Compound  Space group  Functional  Remark  Formation energy [eV/atom]  experiment
Sn9Ni3Co9Zr8Sc  P31m  DFT-PBEsol  -  -0.57  -
Ga2CoFe  P4/mmm  DFT-r2SCAN  -  -0.10  -
orthorhombic potassium cyanide  Pmmn  optB88-vdW  -  -0.42  KCN (Fm-3m): formation enthalpy = -112.5 kJ/mol (298 K)
rubidium difluoroiodate  Pca21  r2SCAN+rVV10  -  -1.60  formation enthalpy = -875.3 kJ/mol (298 K, solution calorimetry)
AuNaRbSb  Ama2  r2SCAN+D4  -  -0.48  -
MgPt5Ag2  I4/mmm  DFT-r2SCAN  -  -0.30  -
ordered RbSbS0.5TeSe0.5  P1  DFT-HSE06  -  -0.66  -
Ta3IrO9  P6322  r2SCANh  -  -2.61  -
ZrZnAl2  P4/mmm  DFT-PBEsol  -  -0.50  -
ScCa4AsS4  P4/nmm  DFT-r2SCAN  -  -2.26  -
AuInAt4  I-4  DFT-HSE06  doubtful: it includes the strain energy of another functional's geometry  -0.69  -
ZnHfSc2  P4/mmm  BLYP  doubtful: it includes the strain energy of another functional's geometry  -0.19  -
Au2Cu2SnSb  I4mm  SOGGA11  -  -0.13  -
stannous sulfate  P-1  r2SCAN+rVV10  -  -1.50  SnSO4 (Pnma): formation enthalpy = -887 kJ/mol
YbU(PO4)2  C2  r2SCAN+U  -  -3.13  -
AlAgTi  Imma  DFT-r2SCAN  -  -0.18  -